Within PBEsol, Cd4HgS4Se (Cm) is found to have a computed direct gap Eg,dir of 0.461 eV.

VNO2F6 (C2/m) was studied in DD-RSH-CAM, where its computed direct gap Eg,dir equals 8.431 eV.

Within HSE03, BeCu2Cl4 (I-42m) (at 4 GPa) is found to have a computed direct gap Eg,dir of 3.899 eV.

CsInW2O8 (P-3m1) was studied in HSE06, where its computed direct gap Eg,dir equals 6.401 eV.

rock-salt AlN (+1.5% uniaxial strain along [001]) was studied in TASK, where its computed direct gap Eg,dir equals 7.452 eV. Experimentally, AlN (F-43m) has a smallest direct gap of 5.93 eV (film, spectroscopic ellipsometry).

LiK2AgO2 (I4/mmm) was studied in HSE12s, where its computed direct gap Eg,dir equals 3.384 eV.

a PbCO2Cl(110) slab (C2/m) (4.1 Å film) was studied in PBEsol, where its computed direct gap Eg,dir equals 3.358 eV.

a MgPb3S2Se2(11-20) slab (R3m) (4.1 Å film) was studied in HISS+SOC, where its computed direct gap Eg,dir equals 2.762 eV.

Ba2AgCuTe2F2 (P-4m2) (at 3 GPa) was studied in HSE06, where its computed direct gap Eg,dir equals 2.300 eV.

CaAg2SiS4 (I222) was studied in r2SCAN, where its computed direct gap Eg,dir equals 1.409 eV.

Within HSE06, NiAs-type MgTe (+1% uniaxial strain along [1-100]) is found to have a computed direct gap Eg,dir of 2.669 eV, an orientationally averaged effective hole mass (harmonic average) of 0.306 m_0, a total energy per atom referenced to zero strain of 0.537 meV/atom and a σ (uniaxial, tension positive) of 0.628 GPa. When unstrained MgTe (F-43m) is measured, the band gap is 3.5 eV (quoted in the Experimental column of Table 1).

Within HSE06, MgCdSTe (P3m1) (+1% uniaxial strain along [0001]) is found to have a computed direct gap Eg,dir of 1.514 eV, a total energy per atom referenced to zero strain of 0.541 meV/atom and a σ (uniaxial, tension positive) of 0.601 GPa.

Within HSEsol, Pb4SnSe2Te3 (R3m) is found to have a computed direct gap Eg,dir of 0.678 eV.

an InHBr(001) slab (C2/m) (17.9 Å film) was studied in HSE06, where its computed direct gap Eg,dir equals 2.922 eV.

Within HSE06, CaAl2C2 (P-3m1) (at 2 GPa) is found to have a computed direct gap Eg,dir of 2.799 eV.

Within PBEsol, orthorhombic Cu2ZnSiS4 (+1.5% biaxial strain in the (001) plane) is found to have a computed direct gap Eg,dir of 1.245 eV. As measured, unstrained Cu2ZnSiS4 (wurtz-stannite, Pmn21) has a smallest direct gap of 3.39 eV (single crystal, E perpendicular to c, extrapolated to 0 K, piezoreflectance).

cubic GaN (-2% biaxial strain in the (110) plane) was studied in RS-DDH, where its computed direct gap Eg,dir equals 3.202 eV. Experiment gives unstrained GaN (zincblende, F-43m) a band gap of 3.3 eV (0 K).

Within HISS, CH5NS2 (Pc) (at 4 GPa) is found to have a computed direct gap Eg,dir of 2.695 eV.

LaBrI2 (Cmcm) (+3% biaxial strain in the (010) plane) was studied in rVV10, where its computed direct gap Eg,dir equals 2.336 eV.

BS (P-3m1) was studied in r2SCAN+D3(BJ), where its computed direct gap Eg,dir equals 3.433 eV.

Within HSE06, CsAg2RhF6 (R-3) (+1.6% uniaxial strain along [11-20]) is found to have a computed direct gap Eg,dir of 4.049 eV.

Within r2SCAN+D3(BJ), HfPt2S2Se4 (P-3m1) is found to have a computed direct gap Eg,dir of 0.892 eV.

Within PBEsol+D3, Cs2MgH4 (I4/mmm) (+1.2% biaxial strain in the (100) plane) is found to have a computed direct gap Eg,dir of 3.174 eV.

Rb2NaGaI4 (P2/m) was studied in B3LYP, where its computed direct gap Eg,dir equals 4.391 eV.

InAl4As2Sb3 (Cm) (+1% uniaxial strain along [010]) was studied in CAM-B3LYP, where its computed direct gap Eg,dir equals 4.352 eV.

Within AM05, Li2O (Pnma) (+3% biaxial strain in the (100) plane) is found to have a computed direct gap Eg,dir of 5.127 eV.

Li3PSe4 (Pmn21) (at 3 GPa) was studied in PBEsol, where its computed direct gap Eg,dir equals 1.879 eV.

Within HSE06, K3F2Br (Immm) (+1.5% uniaxial strain along [100]) is found to have a computed direct gap Eg,dir of 5.831 eV, a total energy per atom referenced to zero strain of 0.374 meV/atom and a σ (uniaxial, tension positive) of 0.307 GPa.

Within rev-vdW-DF2, Sc2Zn2O5 (P-3m1) is found to have a computed direct gap Eg,dir of 2.558 eV.

Within HSE06, Li3TaO4 (C2/m) (-3% biaxial strain in the (001) plane, other dimensions held) is found to have a computed direct gap Eg,dir of 3.774 eV. When unstrained Li3TaO4 (alloy, Fm-3m) is measured, the smallest direct gap is 4.95 eV (diffuse reflectance).

Within BLYP+D3(BJ), BN (F-43m) (+1% biaxial strain in the (111) plane) is found to have a computed direct gap Eg,dir of 8.695 eV. In the lab, BN (hexagonal (layered), P63/mmc) shows a smallest direct gap of 6.42 eV (film, 300 K, photocurrent excitation spectroscopy).

Within r2SCAN, CsCdCoH6 (P312) (at 9 GPa) is found to have a computed direct gap Eg,dir of 2.356 eV.